## Mg4 Se6 Sn1 in Cc
r2SCAN+rVV10 results
effective electron mass in the b direction: 0.28 m_e
effective mass of electrons at an angle of 3° to the normal of the ab plane: 0.30 m_e
electron effective mass at 3° from the a axis: 0.37 m_e

## Ag1 Sc1 Zr1 in Cmcm
r²SCAN results
electric field gradient Vzz at Sc: -2.16 ×10²¹ V/m²
η of the EFG at Sc: 0.16
magnitude of the Sc quadrupole coupling constant: 11.5 MHz
maximum scandium nuclear quadrupole resonance (NQR) frequency: 2.45 MHz
electric field gradient Vzz at Zr: 7.42 ×10²¹ V/m²
η of the EFG at Zr: 0.48

## Li2La3AmSb2O12 in P1
r2SCAN shifted to the HSE06 gap results
principal refractive index at 589 nm (axis inclined 11° to c): 1.92
refractive index at 589 nm in a direction 10° from the b axis: 1.93
RI at 589 nm (vibration direction 12° from a): 1.94

## strontium zinc oxide (SrZnO2) in R-3m, under biaxial strain of -2% in the (10-10) plane
MACE-MPA-0 (machine-learned potential) results
volume: 19 Å3/atom
expt.: unstrained SrZnO2 (Pnma): volume 13.90 Å³/atom (diffraction)

## Ru1 V2 W1 in P4/mmm
r²SCAN results
volume: 14 Å3/atom

## Bi1 O19 Ta7 in P-6c2, O-site N, 12l site at (0.1, 0.38, 0.06), under the defect's most favorable growth conditions
r2SCAN with HSE06 band edges results
remark: further charges may be stable
defect formation energy of the +2 charge state for EF at the valence band edge: -0.04 eV
defect formation energy of the +1 charge state for EF at the valence band edge: 2.16 eV
defect formation energy of the 0 charge state for EF at the valence band edge: 3.39 eV
defect formation energy of the -1 charge state for EF at the valence band edge: 4.83 eV

## tungsten diselenide monolayer with an a-Nb0.8Y0.2O2.3 overlayer
r2SCAN with hybrid band edges results
remark: a learned potential made the glass; this method failed its lab check
hole tunneling barrier: 3.588 eV

## GeS2 in Fdd2, +0.8% uniaxial strain along [010]
PBEsol results
lowest q = 0 optical phonon frequency ν_opt (minus sign if imaginary): 29.73 cm⁻¹

## Bi3 N2 Sr7 in Cmmm
r2SCAN+rVV10 results
abs. cross section per particle volume (small sphere in water, 400–700 nm): 7.6 μm²/μm³
abs. cross section per particle volume (small sphere in water, 700–1350 nm): 5.3 μm²/μm³

## Cl9 Cs3 Na2 Pu1 in P-3m1
r2SCAN+rVV10 results
closest Pu–Cl contact distance: 2.59 Å
closest Na–Cl contact distance: 2.60 Å
closest Cs–Cl contact distance: 3.44 Å

## Ag5 Cl12 Mn2 in C2/m
r2SCAN+U results
closest Mn–Cl contact distance: 2.48 Å
closest Ag–Cl contact distance: 2.50 Å

## As1 Cu1 Te3(010) slab in Cmc21, 9.3 Å thick
HSE06 results
calculated band gap: 0.0 eV

## Np1 Rh2 S6 Tl2 in C2/m
r2SCAN shifted to the HSE06 gap results
calculated energy difference ΔE (absorption onset minus band gap): 0.30 eV
photon energy at which the direct absorption coefficient reaches 10 μm⁻¹: 1.94 eV
coefficient of direct absorption for 589 nm light: 15 per μm
ideal solar cell efficiency η (thickness L = 0.5 μm, direct absorption): 23.2 %

## Dy2 Eu1 S4 in Pnma
r²SCAN results
remark: 4f levels left out; 4f moments left out
pressure coefficient of the band gap dE_g/dP: -25.9 meV/GPa
calculated dE_g/d ln V: 1.52 eV
calculated aV (lowest direct gap): 1.52 eV
volume scaling exponent of the magnetic moment: 0.04
bulk modulus −V(∂P/∂V): 58.6 GPa

## Ca1 Pt2 Si1 Sn1 in P4/nmm
r²SCAN results
interband imaginary permittivity ε″ at 0.5 eV: 37
interband imaginary permittivity ε″ at 0.75 eV: 35
interband imaginary permittivity ε″ at 1 eV: 36
interband imaginary permittivity ε″ at 1.25 eV: 36
interband imaginary permittivity ε″ at 1.5 eV: 22
interband imaginary permittivity ε″ at 2 eV: 14

## alpha-quartz-type gallium arsenate in P3121
SCAN results
bulk modulus B0: 38 GPa

## MgGeSb2 in I-42d
r²SCAN results
powder SHG coefficient: 302 pm/V
largest second-harmonic generation d coefficient for all-parallel polarisations: 413 pm/V
nonlinear optical Miller delta δM: 0.174 pm/V

## Br8 K3 Sn1 Tl3 in R-3m
r2SCAN+rVV10 shifted to the HSE06 gap results
refractive index for 589 nm light polarised normal to the c axis: 1.97
index of refraction for c-polarized light (589 nm): 2.00

## PbLa2O4 in Fd-3m, on the lattice of BaLa2O4
HSE06+BSE results
remark: doubtful
binding energy E_bind of the lowest momentum-direct exciton: 0.559 eV
energy of the lowest optically active exciton: 3.543 eV
BSE refractive index at 589 nm: 2.293

## Ca2HfTaN4 in P2/m
r²SCAN results
interband imaginary permittivity ε″ at 3 eV: 4.4
interband imaginary permittivity ε″ at 5 eV: 3.0

## Ag1 Cu4 Yb1 in F-43m
r²SCAN results
formation energy from the elements: -0.2 eV per atom

## CaBiTaO6 in P-31c
r²SCAN results
closest Ta–O contact distance: 2.00 Å
closest Bi–O contact distance: 2.10 Å
closest Ca–O contact distance: 2.42 Å

## Ba4Se3S in R-3m
HSE06 results
calculated minimum direct band gap: 3.06 eV
calculated fundamental gap including spin–orbit effects: 2.70 eV
calculated SOC-corrected minimum direct gap: 2.91 eV

## B2 Ho1 Ru3 in P6/mmm
PBEsol results
ρ(300 K) for 8 nm × 8 nm wire: 28.0 uOhm cm

## iron thioaluminate (FeAl2S4) in I-42m
r²SCAN results
electron eff. mass (ab plane): 17 m_e
effective mass of electrons along the crystallographic c axis: 8.3 m_e

## In3 Y5 in P63/mcm
r²SCAN results
interband imaginary permittivity ε″ at 3 eV: 7.6
interband imaginary permittivity ε″ at 5 eV: 10

## C9H15NO7 in Cc
r2SCAN+rVV10 results
formation energy from the elements: -0.6 eV per atom

## Sr7CaCo3Fe5O24 in Cm
r2SCAN+U results
volume magnetization μ0M: 0.75 T
electron spin polarisation at εF: 84 %

## Rh2 Ru1 Sc3 in P-3m1
PBEsol results
volume: 16 Å3/atom

## C4 Ir1 Sc3 in C2/m
r2SCAN + spin-orbit coupling results
remark: The undoped crystal's own electrons and holes change the coefficient by 10 μV/K or more up to 10²¹ per cm³ at 300 K, up to 10²¹ at 600 K and up to 10²¹ at 900 K, and the second set's often at heavier doping and lower temperature too. Those values hang on the overlap, and on giving electrons and holes the same relaxation time. r2SCAN can close a real gap
σ/τ in the direction of maximum conductivity at zero doping and T = 300 K: 120 ×10¹⁸ per Ω m s
σ/τ in the direction of maximum conductivity at zero doping and T = 600 K: 130 ×10¹⁸ per Ω m s
σ/τ in the direction of maximum conductivity at zero doping and T = 900 K: 140 ×10¹⁸ per Ω m s
second-largest principal value of intrinsic σ/τ at 300 K: 49 ×10¹⁸ per Ω m s
second-largest principal value of intrinsic σ/τ at 600 K: 58 ×10¹⁸ per Ω m s
second-largest principal value of intrinsic σ/τ at 900 K: 69 ×10¹⁸ per Ω m s

## Hf2SnPtSe8 in P3m1
rVV10 results
remark: doubtful: the gap is so narrow that the bands may be crossed or inverted
calculated min. direct gap: 0.922 eV

## SrCa8Rh2 in C2/m
r²SCAN results
interband imaginary permittivity ε″ at 0.5 eV: 73
interband imaginary permittivity ε″ at 0.75 eV: 42
interband imaginary permittivity ε″ at 1 eV: 27
interband imaginary permittivity ε″ at 1.25 eV: 16
interband imaginary permittivity ε″ at 1.5 eV: 10
interband imaginary permittivity ε″ at 2 eV: 6.8